First-principles data

| compound | symmetry | case | method | remark | average volume per atom [Å³ per atom] | measured |
|---|---|---|---|---|---|---|
| anosovite-type tantalum(V) nitride | - | -1.5% uniaxial deformation along [100] | r2SCAN meta-GGA | - | 12.8 | unstrained Ta3N5 (Cmcm): volume = 12.73 Å³/atom (diffraction) |
| Si2CO2 | P21 | - | r2SCAN+rVV10 | - | 11.7 | - |
| PtMgF<sub>6</sub> | R-3, no. 148 | - | r2SCAN meta-GGA | - | 12.2 | - |
| SnP<sub>4</sub>O<sub>12</sub> | C2/c, no. 15 | - | r2SCAN meta-GGA | - | 13.0 | - |
| Zr3MoN6 | P42/nnm | - | r2SCAN meta-GGA | - | 13.7 | - |
| InAuAgHf | F-43m, no. 216 | - | r2SCAN meta-GGA | - | 19.0 | - |
| Pt<sub>6</sub>TiMg | P4/mmm, no. 123 | - | r2SCAN meta-GGA | - | 15.1 | - |
| OsCaBaO<sub>6</sub> | P3, no. 143 | - | MS0 | - | 13.4 | - |
| red lead (Pb<sub>3</sub>O<sub>4</sub>) | Pbam, no. 55 | +1.5% uniaxial deformation along [010] | r2SCAN meta-GGA | - | 17.2 | unstrained Pb3O4 (P42/mbc): volume = 18.20 Å³/atom (293 K, diffraction) |
| Ga<sub>2</sub>SrBaSi<sub>2</sub> | Pmm2, no. 25 | - | PET-OMAD-S (machine-learned potential) | - | 24.6 | - |
| Al<sub>3</sub>Ho<sub>2</sub>Si<sub>2</sub> | C2/m, no. 12 | - | r2SCAN meta-GGA | - | 18.7 | volume = 18.62 Å³/atom (diffraction) |
| SrZr0.125Sn0.875O3 | I4/mcm | random alloy | r2SCAN meta-GGA | The cell didn't keep the structure that is given, since the atoms of one kind of site moved 0.38 Å together and its atoms lie 0.29 Å (rms) from their sites, so its values are those of a distorted form | 13.3 | - |